Os₃Th₇ [P6₃mc] was studied in r2SCAN, where its shear modulus equals 27 GPa and its Young's modulus equals 72 GPa. Within PBEsol+DMFT at 600 K with a fixed double counting, paramagnetic, corundum-type Ti2O3 [R-3c] (double counting: fixed, kelvin: 600) is found to have a paramagnet's gap by DMFT of 0.0 eV, a mass enhancement by DMFT of 1.4, an electronic heat capacity coefficient γ by DMFT, per formula unit of 6.8 mJ/(mol K²), a paramagnet's largest lasting local moment along one axis by DMFT of 0.2 μB and a largest instantaneous local moment along one axis by DMFT of 1.35 μB. As measured, Ti2O3 (corundum, R-3c) has a band gap of 0.1 eV (earlier experiment). Cr2B [I4/mcm] was studied in PET-OMAD-S (machine-learned potential) (remark: without LO-TO splitting), where its highest zone-center phonon equals 628 cm-1. Cd₂AgCsTe₃ [Ama2] was studied in r²SCAN+rVV10, where its formation energy equals -0.6 eV/atom. VNaO₃ [Pc] was studied in r2SCAN, where its volume equals 11 Å³/atom. In the lab, VNaO3 (Cc) shows a volume of 13.74 Å³/atom (diffraction). Within vdW-DF3-opt2, La₂GeI₂ [R3̄m] is found to have an exfoliation energy of 13.8 meV/Å². Within PET-OMAD-S (machine-learned potential), CuRuTa₂ [I4/mmm] is found to have a volume of 15 Å³/atom. CrVO4-type FePO₄ was studied in HSE06, where its formation energy equals -2.1 eV/atom. Experiment gives FePO4 (phase not stated) a formation enthalpy of -1297 kJ/mol, or -2.24 eV/atom. AlIBr₂ [Cm] (temperature: 300, carriers: holes, doping: 19) was studied in AMSET in r²SCAN with spin-orbit coupling, where its mobility of holes at 300 K by AMSET equals 14 cm²/(V s) and its Seebeck coefficient with 10¹⁹ holes per cm³ at 300 K by AMSET equals 351 μV/K. Within r²SCAN+U, TcNiO₃ [P1̄] is found to have a density of 6.57 g/cm³. AlInBN₃ [P3̄m1] (using the GaAlBN₃ cell parameters) was studied in HSE06, where its calculated band gap equals 0.0 eV. Ca2NH [P-3m1] was studied in PBE, where its formation energy equals -0.7 eV/atom. MoErC₂ [Pnma] was studied in r2SCAN, where its density equals 9.40 g/cm³, its energy above competing phases equals 20 meV/atom and its states at Fermi level equals 0.35 per eV per atom. Within r2SCAN, hcp Cd (+0.8% uniaxial strain parallel to [0001]) is found to have a lowest optical phonon at the zone centre (negative if imaginary) of 34.16 cm⁻¹, a resistivity from phonons at 300 K (in the basal plane) of 13.71 μΩ cm, a resistivity from phonons at 300 K (along c) of 23.50 μΩ cm, an electron-phonon coupling constant λ of 0.970 and an electrons' mean free path at 300 K of 8.278 nm. When unstrained Cd (P63/mmc) is measured, the electron–phonon coupling constant is 0.42 (by McMillan's formula, from superconducting Tc). When unstrained Cd (hcp, P63/mmc) is measured, the resistivity is 7.79 μΩ cm (along c, 298 K). When unstrained Cd (hexagonal, P63/mmc) is measured, the resistivity is 6.54 μΩ cm (single crystal, in the basal plane, 273 K). Within r2SCAN, Cu₄LiBr₅ [Imm2] is found to have a density of 4.76 g/cm³, an energy above competing phases of 42 meV/atom and a cohesive energy of 2.99 eV/atom. CaTaO₄H [Pc] was studied in r2SCAN, where its largest coupling of a longitudinal thickness vibration equals 12.6 %, its largest longitudinal piezoelectric strain coefficient equals 14.2 pC/N, its largest longitudinal piezoelectric stress coefficient equals 1.80 C/m², its largest transverse coefficient e31,f of a clamped film equals 1.38 C/m², its largest longitudinal piezoelectric voltage coefficient equals 86.2 mV m/N and its largest harvesting figure e31,f²/ε equals 11.3 GPa. Within r2SCAN, CoFeMn [P4/nmm] is found to have a density of 7.76 g/cm³, a cohesive energy of 4.20 eV/atom and a states at Fermi level of 0.59 per eV per atom. wurtzite BP [P6₃mc] was studied in PBEsol, where its elastic constant C33 equals 465.5 GPa, its elastic constant C44 equals 133.9 GPa, its Poisson's ratio (Hill average) equals 0.134, its Vickers hardness (empirical estimate) equals 24.79 GPa, its longitudinal speed of sound in a polycrystal equals 11.37 km/s and its transverse speed of sound in a polycrystal equals 7.391 km/s. Experiment gives BP (F-43m) a Poisson's ratio of 0.19 and a Vickers hardness of 38 GPa (load-invariant hardness). Within r²SCAN+rVV10, Y₂CI [P6₃/mmc] is found to have a volume of 22 Å³/atom. TlNiCoSe2 [I-4m2] (double counting: fixed, kelvin: 600) was studied in PBEsol+DMFT at 600 K with a fixed double counting, paramagnetic, where its paramagnet's gap by DMFT equals 0.0 eV, its mass enhancement by DMFT equals 2.2, its electronic heat capacity coefficient γ by DMFT, per formula unit equals 30.6 mJ/(mol K²), its paramagnet's largest lasting local moment along one axis by DMFT equals 1.1 μB and its largest instantaneous local moment along one axis by DMFT equals 1.73 μB. Within r2SCAN, L21 AlFeCo₂ is found to have a density of 7.36 g/cm³, an energy above competing phases of -9 meV/atom, a cohesive energy of 4.82 eV/atom and a states at Fermi level of 0.23 per eV per atom. half-Heusler IrHfSb [F4̄3m] (start: r²SCAN) was studied in GW (G0W0@r²SCAN), where its calculated band gap equals 1.5 eV. CoTe₂ [Pnnm] was studied in PET-OMat-S (machine-learned potential), where its volume equals 22 Å³/atom. Experimentally, it has a volume of 21.60 Å³/atom (diffraction). Within r²SCAN+rVV10, CuBa₂O₂Cl [R3̄m] is found to have a density of 4.56 g/cm³, an energy above competing phases of -11 meV/atom and a cohesive energy of 4.98 eV/atom.